Computed values

crystal & symmetry & theory & remark & formation enthalpy [eV atom⁻¹] & measured \\
\hline
Li2FeO3 & Fddd & r2SCAN+U & - & -1.85 & - \\
tetragonal LaPd$_2$Si$_2$ & I4/mmm & r2SCAN+rVV10 & - & -0.97 & - \\
tetragonal KNa$_2$Li$_2$Bi$_4$ & I4/mmm & r2SCAN+rVV10 & - & -0.43 & - \\
rhombohedral FeCo$_9$Ge$_{20}$ & R$\bar{3}$m & r2SCAN & - & 0.01 & - \\
monoclinic Na$_2$NiMnF$_6$ & P2$_1$/c & PBE & - & -2.33 & - \\
orthorhombic RbCu$_3$Cl$_4$ & I222 & r2SCAN+rVV10 & - & -1.02 & - \\
YHf2B6 & R-3m & PBEsol & - & -0.92 & - \\
CsPdIO5 & Imma & r2SCAN+rVV10 & - & -0.79 & - \\
orthorhombic TlCu$_2$S$_2$ & Pnma & r2SCAN & - & -0.30 & - \\
tetragonal K$_2$Li$_2$TiS$_4$ & I$\bar{4}$2m & r2SCAN+rVV10 & - & -1.52 & - \\
trigonal Fe$_3$B$_7$O$_{13}$I boracite & - & r2SCAN+U & - & -2.34 & - \\
cubic LaRu$_3$C & Pm$\bar{3}$m & r2SCAN & - & -0.04 & - \\
cubic Ba$_2$RuTaO$_6$ & Fm$\bar{3}$m & MACE-MPA-0 (machine-learned potential) & - & -2.60 & - \\
monoclinic NaAgBi$_2$S$_4$ & P2/m & r2SCAN & - & -0.59 & - \\
beta-Si$_3$N$_4$ & P6$_3$/m & SCAN & doubtful: it includes the strain energy of another functional's geometry & -1.34 & formation enthalpy = -1.226 eV/atom (powder, 298.15 K, fluorine combustion calorimetry) \\
PbNbS2 & P-6m2 & r2SCAN & - & -1.02 & - \\
orthorhombic Ti$_3$Mo$_2$Si$_3$C & C222$_1$ & r2SCAN & - & -0.72 & - \\
monoclinic Hg$_2$SnF$_6$ & C2/m & r2SCAN+rVV10 & - & -2.11 & - \\
kotoite-type Mg$_3$(BO$_3$)$_2$ & - & r2SCAN & - & -2.88 & - \\
Cu3Au-type Pt$_3$Cd & - & PBE & - & -0.18 & - \\
tetragonal Ta$_2$NiB$_2$H & P4/mbm & r2SCAN & - & -0.55 & - \\
Nb2PI2 & P-3m1 & r2SCAN+rVV10 & - & -0.68 & - \\
CaMgSi & P-62m & r2SCAN & - & -0.49 & - \\
LaAgF4 & P4/mmm & r2SCAN & - & -3.31 & - \\